DFT results

| crystal | symmetry | case | theory | remark | result | experiment |
|---|---|---|---|---|---|---|
| tetragonal Hf<sub>2</sub>MnPd<sub>9</sub> | P4/mmm | - | r2SCAN + SOC | - | spin magnetization μ₀M 0.27 T | - |
| tetragonal Al<sub>4</sub>CON<sub>2</sub> | I-42m | - | PBEsol, with HSE06's band energies | - | acoustic phonon contribution to electron resistivity (to the nearest 5%) 15 %; electron transport lifetime τ<sub>tr</sub> 110 fs; thermopower magnitude at an electron density of 10¹⁸ cm⁻³ from the same model 320 μV K⁻¹; HSE06 electron DOS effective mass 0.40 m0; n-type weighted mobility μ<sub>n</sub>(m<sub>d</sub>*/m<sub>0</sub>)^(3/2) 120 cm2/V·s | - |
| trigonal HfZr<sub>3</sub>Bi<sub>2</sub>As<sub>2</sub> | P3m1 | - | r²SCAN | - | compression modulus 108 GPa | - |
| InGaAl2O6(100) surface | No. 15 | - | band alignment in G0W0 (on r2SCAN's bands) | - | ionisation energy of the most stable surface (G₀W₀) 9.99 eV; EA (G0W0, most stable surface) 5.40 eV | - |
| tetragonal SrPtGe<sub>3</sub> | I4mm | - | WC | - | formation energy -0.67 eV atom⁻¹ | - |
| tetragonal MoCr<sub>2</sub>Mn<sub>2</sub> (102) | I4/mmm | - | r2SCAN+rVV10 | - | WF 4.09 eV | - |
| monoclinic AgTiVO<sub>5</sub> | P2<sub>1</sub>/m | spin polarization neglected | r²SCAN | - | formation energy -2.35 eV atom⁻¹ | - |
| orthorhombic Ag<sub>3</sub>RuBr<sub>8</sub> | C222 | - | r2SCAN+rVV10 | - | formation energy -0.36 eV atom⁻¹ | - |
| TiS<sub>2</sub>(0001) [P-3m1] with an Al(111) [Fm-3m] overlayer | - | - | r2SCAN+rVV10 with HSE06 band edges | this method failed a lab check: a barrier's change between two metals on one substrate | Schottky barrier Φ<sub>n</sub> 0.253 eV; Schottky barrier Φ<sub>p</sub> 0.361 eV | - |
| tetragonal Ti<sub>3</sub>Fe<sub>2</sub>Rh | P4/mmm | - | r²SCAN | - | compression modulus 156 GPa | - |
| orthorhombic AgCrF<sub>4</sub> | Cmmm | - | r2SCAN+U | - | conduction-band effective mass 1.30 m0 | - |
| orthorhombic Cs<sub>2</sub>CuNbSe<sub>4</sub> | Fddd | - | r2SCAN+rVV10 | - | main component V<sub>zz</sub> of the EFG tensor at Cs -2.01 ×10²¹ V/m²; electric field gradient asymmetry η at the cesium nucleus 0.56; abs(C<sub>Q</sub>) for Cs 0.166 MHz; highest zero-field quadrupole resonance frequency of the Cs nuclei 0.034 MHz; main component V<sub>zz</sub> of the EFG tensor at Cu -1.20 ×10²¹ V/m²; electric field gradient asymmetry η at the copper nucleus 0.42 | - |
| Ba<sub>2</sub>SnO<sub>4</sub>(001) [I4/mmm] on KAuO<sub>2</sub>(010) [Pmmm] | - | - | r2SCAN+rVV10 | - | ideal work of separation (W<sub>sep</sub>) 0.41 J m-2; shortest nearest-neighbor distance across the interface 2.46 Å; interface dipole potential 0.58 eV | - |
| orthorhombic Sr<sub>3</sub>Fe<sub>2</sub>O<sub>5</sub> | Immm | at T = 300 K | r2SCAN+U | - | 50% thermal conductivity accumulation frequency 75 cm-1; 90% thermal conductivity accumulation frequency 220 cm-1 | - |
| Fe2P2O7 | C2/m | - | rMS-RPBEl | doubtful: it includes the strain energy of another functional's geometry | formation energy -1.66 eV atom⁻¹ | - |
| hexagonal LiSrPO<sub>4</sub> | P6<sub>1</sub> | at T = 600 K | r²SCAN | - | 50% thermal conductivity accumulation frequency at 100 nm grain size 54 cm-1; 90% thermal conductivity accumulation frequency at 100 nm grain size 216 cm-1 | - |
| monoclinic Sn<sub>2</sub>Se<sub>3</sub> | Cc | at T = 300 K | r2SCAN+rVV10 | - | median group velocity v<sub>g</sub> of the heat carriers in the most thermally resistive direction 0.91 km s⁻¹; median heat-carrier lifetime in the least thermally conductive direction 7.6 ps | - |
| rhombohedral Mn<sub>3</sub>WO<sub>6</sub> | R3 | - | r2SCAN+U | - | energy above hull (E<sub>hull</sub>) 9 meV atom⁻¹; density 6.41 g/cm3 | - |
| rhombohedral Ca<sub>2</sub>Sc<sub>2</sub>N<sub>3</sub> | R-3m | - | r²SCAN | - | compression modulus 80 GPa | - |
| hexagonal HoRe<sub>2</sub> | P6<sub>3</sub>/mmc | - | r²SCAN | - | average Bader charge of Ho 1.51 e; average Bader charge of Re -0.75 e | - |
| tetragonal Ti<sub>5</sub>Co<sub>4</sub>Ga | P4/mmm | - | r²SCAN | - | free-carrier plasma energy without interband screening 2.80 eV; lowest principal unscreened plasma frequency 1.87 eV; lowest plasmon excitation energy 15.72 eV; fraction of incident sunlight absorbed by an opaque specimen 48 %; luminous transmittance T<sub>lum</sub> for a 10 nm thin film 20 %; spectral width of the hyperbolic regime 0.00 eV | - |
| tetragonal CSe<sub>2</sub> | P4<sub>2</sub>/mnm | 3 GPa | rVV10 | - | volume 24.1 Å^3/atom | - |
| cubic Ba<sub>2</sub>MgMoO<sub>6</sub> | Fm-3m | - | r2SCAN+rVV10 | - | calculated bandgap 2.50 eV | band gap 2.7 eV (powder, diffuse reflectance) |
| monoclinic Y<sub>6</sub>PTe<sub>3</sub>S<sub>2</sub> | C2/m | - | r2SCAN+rVV10 | - | small-sphere absorption in water over the 400–700 nm range 22 μm²/μm³; small-sphere absorption in water over the 700–1350 nm range 11 μm²/μm³ | - |
| Zn<sub>0.4375</sub>Mg<sub>0.5625</sub>S<sub>0.0625</sub>Se<sub>0.9375</sub>/GaAs heterojunction, coherently strained to (110)-oriented GaAs | - | - | HSE06 + SOC | - | valence band discontinuity ΔE<sub>v</sub> (positive if higher in Zn<sub>0.4375</sub>Mg<sub>0.5625</sub>S<sub>0.0625</sub>Se<sub>0.9375</sub>) -1.423 eV; calculated bandgap of Zn<sub>0.4375</sub>Mg<sub>0.5625</sub>S<sub>0.0625</sub>Se<sub>0.9375</sub> 2.954 eV; calculated bandgap of GaAs 1.304 eV | - |
| anti-Ruddlesden-Popper Na<sub>4</sub>OI<sub>2</sub> | - | at T = 300 K | r²SCAN | - | lattice thermal conductivity along the a axis 1.5 W/(m K); κ<sub>ph</sub> ∥ b 1.5 W/(m K); κ<sub>ph</sub> ∥ c 0.84 W/(m K) | - |
| K2PaV2O7 | C2/m | - | r2SCAN+U | - | electron effective mass along a direction 8° from [101] 2.4 m0; electron effective mass along b 5.8 m0; electron effective mass along a direction 15° from [10−1] 8.8 m0 | - |
| tetragonal Ti<sub>2</sub>RuIr | P4/mmm | - | r²SCAN | - | 11 component of the elastic stiffness tensor in Voigt notation 364 GPa; 12 component of the elastic stiffness tensor in Voigt notation 180 GPa; 13 component of the elastic stiffness tensor in Voigt notation 184 GPa; 33 component of the elastic stiffness tensor in Voigt notation 311 GPa; 44 component of the elastic stiffness tensor in Voigt notation 96.3 GPa; 66 component of the elastic stiffness tensor in Voigt notation 133 GPa | - |
| hexagonal LuCuSi | P6<sub>3</sub>/mmc | - | SOGGA | - | formation energy -0.70 eV atom⁻¹ | - |
| LuNi5 | P6/mmm | (30-31) surface | r²SCAN | - | surface formation energy 2.20 J m-2 | - |
| monoclinic Ba<sub>4</sub>ONF<sub>2</sub> | P2/m | - | r²SCAN | - | absorptive part of the interband relative permittivity at 3 eV 1.5; absorptive part of the interband relative permittivity at 5 eV 3.1 | - |
| trigonal Sc<sub>3</sub>Ru<sub>2</sub>Ir | P-3m1 | - | r²SCAN | - | Fermi-level density of states g(E<sub>F</sub>) in the presence of SOC 0.48 per eV per atom; cohesive energy per atom with spin-orbit coupling (SOC) 5.88 eV atom⁻¹ | - |